crystal; symmetry; theory; atomic volume [Å³/atom]; experimental value
CdP2; Pna2_1; r2SCAN meta-GGA; 23; volume = 23.07 Å³/atom (diffraction)